Computed values

| Compound | Symmetry | System | observed | Method | Result |
|---|---|---|---|---|---|
| LuCuSnS3 | Cmcm, No. 63 | - | - | r2SCAN | formation energy per atom -1.15 eV/atom |
| ordered NaSn0.5Ge0.5 | P1, No. 1 | - | - | r2SCAN | volume per atom 26.1 Å3/atom |
| Nb2Sb3S4F | P-6m2, No. 187 | - | - | vdW-DF-cx | formation energy per atom -0.95 eV/atom |
| Li2SrSiTe4 | I-42m | - | - | r2SCAN+rVV10 | volume per atom 29.6 Å3/atom |
| Sc2(CN2)3 | C2/m, No. 12 | - | - | r2SCAN+rVV10 | ε_s 10.9 |
| epsilon-ZrH2 | I4/mmm, No. 139 | at p = 5 GPa | ZrH2 (I4/mmm) at ambient pressure: density = 5.6 g/cm³ (298 K); ZrH2 (body-centred tetragonal, I4/mmm) at ambient pressure: a = 3.527, c = 4.476 Å (X-ray diffraction) | PBEsol | unit-cell parameter a 3.491 angstrom; unit-cell edge length c 4.250 angstrom; calculated density 5.979 g/cm^3; average nearest-neighbor distance 2.043 angstrom; distance from zirconium to the closest atom in its first coordination shell 2.043 angstrom; maximum first-shell bond length around zirconium 2.043 angstrom |
| LuCo2 | I41/amd, No. 141 | - | - | PBE with spin-orbit coupling in second variation | μ_orb(PBE) of the highest-moment atom 0.094 Bohr magnetons |
| ilmenite MgTiO3 | - | - | volume = 10.26 Å³/atom (diffraction) | PET-OMAD-S (machine-learned potential) | volume per atom 10.2 Å3/atom |
| zinc-blende CdTe | - | biaxially strained by +0.5% in the (001) plane | unstrained CdTe (cubic, F-43m): band gap = 1.45 eV | PBE | calculated VBM–CBM gap 0.58 eV |
| AlB2-type TaB2 | P6/mmm, No. 191 | - | - | PBEsol | ρλ perpendicular to the c-axis 5.826 10⁻¹⁶ Ω m²; (ρλ)_c 5.517 10⁻¹⁶ Ω m² |
| CsNF6 | R-3m, No. 166 | - | - | HSE06 | calculated VBM–CBM gap 4.54 eV |
| Ba2HfReO6 | P4/mmm, No. 123 | - | - | r2SCAN | μ_0M_s 0.00 T |